## Ba1 S4 Sr1 Zr1 in P2_1/m, in the BaSrTiS4 lattice
r²SCAN results
mean distance to the nearest neighbour: 2.566 Å
mean distance from the Zr site to its 4 nearest neighbours: 2.375 Å

## CoNiW2P4 in P-3m1
r²SCAN results
volume: 13.2 Å³/atom

## zinc-blende CuCl in F-43m
HSEsol results
theoretical band gap: 2.29 eV
experiment: band gap = 3.4 eV

## Ni1 Sb2 U1 in P4/nmm
r²SCAN results
width of hyperbolic range: 0.00 eV
mean interband ε2 from 800 to 2500 nm: 40

## Ba2 Bi2 Ca1 in Cmc2_1
r2SCAN+rVV10 results
bulk modulus: 26 GPa

## Ti2InN (0001) (P6_3/mmc)/Sr2Sn (001) (Pnma) Schottky contact
r2SCAN+rVV10 with HSE06 band edges results
remark: this method failed a lab check: a barrier's change between two metals on one substrate
electron barrier: 0.54 eV
hole barrier: -0.02 eV

## C12H22Co5O14 in P-1
r2SCAN+rVV10 results
electrons per atom (filled shells, Co 3d): 7.2
band centre from the valence band top (filled shells, Co 3d): -1.96 eV
electrons per atom (filled shells, H 1s): 0.6
band centre from the valence band top (filled shells, H 1s): -6.28 eV
electrons per atom (filled shells, C 2p): 2.6
band centre from the valence band top (filled shells, C 2p): -6.24 eV

## Cl1 La1 Te1 in P6_3mc
PET-OMAD-S+D3(BJ) (machine-learned potential) results
shear modulus (Hill average): 28.58 GPa
Young's modulus (Hill average): 72.22 GPa
elastic constant C11: 78.83 GPa
elastic constant C12: 18.55 GPa
elastic constant C13: 46.43 GPa
elastic constant C33: 97.66 GPa

## rhombohedral Bi2Se3
r2SCAN+rVV10 results
bulk over shear modulus: 1.64
longitudinal sound speed: 2.85 km/s
transverse sound speed: 1.65 km/s
mean sound speed: 1.83 km/s
Debye temperature: 177 K
minimum lattice thermal conductivity: 0.36 W/(m K)
experiment: Debye temperature = 182 K (calorimetric, low-temperature specific heat)

## Ag3Au2Sb in P4/mmm
r2SCAN+rVV10 results
formation energy: 0.05 eV/atom

## Al3 O14 Si2 Ta1 Zn3 in P321
SCAN results
theoretical band gap: 3.88 eV

## Rh3Si2 in P-3m1
r²SCAN results
shear modulus: 99.0 GPa
Young's modulus: 259 GPa
Poisson ratio: 0.31
density: 8.79 g/cm³
hydrostatic bulk modulus: 224 GPa
universal anisotropy index: 0.54

## Cu1 O1 Sc3 in P4/mbm
GGA-PBEsol results
reflectance at 589 nm: 47.51 %
refractive index at 589 nm: 2.622
extinction coefficient at 589 nm: 2.620
refractive index at 193 nm: 1.043
extinction coefficient at 193 nm: 1.779
lowest optical phonon at the zone centre (negative if imaginary): 91.30 cm⁻¹

## Cs4 Fe1 O3 in P-1
r2SCAN+U+rVV10 results
energy above hull: 0.0 meV/atom
density: 5.10 g/cm³

## Al2 As4 Ga5 Sb3 in R3m, (10-10) plane strained biaxially by -0.5%
HSE results
volume: 25.3 Å³/atom

## Ni1 Te1 in R-3m
r2SCAN+rVV10 results
shear modulus: 21.9 GPa
Young's modulus: 57.0 GPa
Poisson ratio: 0.30
density: 7.37 g/cm³
hydrostatic bulk modulus: 46.3 GPa
universal anisotropy index: 0.46
experiment: Ni1 Te1 (P63/mmc): bulk modulus = 103 GPa; Ni1 Te1 (imgreite, P63/mmc): density = 8.47 g/cm³ (calculated from X-ray cell)

## Sc(ClO4)2(OH)·H2O in P21/c
r2SCAN+rVV10 shifted to the HSE06 gap results
onset of direct absorption at 1 per μm: 6.57 eV
theoretical onset above band gap: 0.01 eV
onset of direct absorption at 10 per μm: 6.80 eV
direct absorption at 589 nm: 0.00 per μm
efficiency of an ideal solar cell 0.5 μm thick by direct absorption: 0.0 %

## Al3 Cu1 Ge2 Sc1 Y2 in Amm2
r²SCAN results
states at the Fermi level: 0.40 per eV per atom

## zinc-blende GeSi in F-43m, Si on Ge's site, in the growth that favours it most
r2SCAN with HSE06 band edges results
formation energy with Fermi level in mid gap: -0.01 eV

## Cu1 Ru4 V3 in R-3m
r²SCAN results
interband ε2 (0.5 eV): 39
interband ε2 (0.75 eV): 59
interband ε2 (1 eV): 59
interband ε2 (1.25 eV): 66
interband ε2 (1.5 eV): 60
interband ε2 (2 eV): 47

## ScHfFeCo in P4mm
r²SCAN results
density: 9.14 g/cm³

## Co1 Ge2 Ni1 Zr2 in Pmc2_1, 1:1 superlattice
SevenNet-0 (machine-learned potential) results
volume: 15.8 Å³/atom

## Pd (111) (Fm-3m)/GdNbO4 (010) (C2/c)
r2SCAN+rVV10 results
remark: this method failed a lab check: work of separation
work of separation: 0.890 J/m²

## Mg1 Ru2 Sb2 in I4/mmm
r²SCAN results
field gradient Vzz (Mg): -0.73 ×10²¹ V/m²
field gradient's asymmetry (Mg): 0.00
quadrupole coupling size (Mg): 3.49 MHz
highest NQR line (Mg): 1.05 MHz
field gradient Vzz (Ru): -0.41 ×10²¹ V/m²
field gradient's asymmetry (Ru): 0.00

## RbInS2 in I4/mcm
r2SCAN+rVV10 results
mean Bader basin volume (Rb): 24.7 Å³
mean Bader basin volume (In): 18.6 Å³
mean Bader basin volume (S): 31.9 Å³

## In1 Sb1 Te3 in R3m
r2SCAN+rVV10 results
highest phonon frequency: 170 cm-1
mean phonon frequency: 92 cm-1
Debye temperature of the mean phonon frequency: 177 K
widest phonon gap: 0 cm-1
zero point energy: 17.1 meV/atom
isochoric specific heat at 298 K: 0.198 J/(g K)

## Fe1 Ru1 Ta1 Zr1 in P4mm
r²SCAN results
interband ε2 (0.5 eV): 58
interband ε2 (0.75 eV): 31
interband ε2 (1 eV): 29
interband ε2 (1.25 eV): 27
interband ε2 (1.5 eV): 28
interband ε2 (2 eV): 25

## Nb1 Se2 in Fmm2
r2SCAN+D3(BJ) results
density: 6.235 g/cm³
mean distance to the nearest neighbour: 2.597 Å
lattice constant a: 3.469 Å
lattice constant b: 12.91 Å
lattice constant c: 5.966 Å
mean distance from the Se site to its 4 nearest neighbours: 2.780 Å
experiment: Nb1 Se2 (hexagonal, P63/mmc): density = 6.3 g/cm³ (298 K)

## Al1 In1 Zr2 in P4/mmm, (100) plane strained biaxially by +1%
r²SCAN results
density of states within about 0.2 eV of the Fermi level: 0.640 states/eV per atom
mean Fermi velocity: 4.226 10⁵ m/s
energy relative to the unstrained cell: 2.816 meV/atom
mean in-plane stress, positive in tension: 2.080 GPa

## Br4 Na1 Tl3 in Cmmm, +2% axial strain in the [010] direction
LAK results
theoretical band gap: 2.51 eV

## wurtzite GaN in P6_3mc, pair made of a Ca substitutional on Ga and an As substitutional on N
HSE results
remark: As_N–Ca_Ga(+4) can rearrange into a lower defect; As_N–Ca_Ga(+4) may not be converged; As_N–Ca_Ga can rearrange into a lower defect; the host may rearrange around As_N–Ca_Ga(+4); shallow levels aren't counted
highest stable charge: 4 e

## C2 O6 Rb2 Sr1 in R-3m
r²SCAN results
volume: 15.8 Å³/atom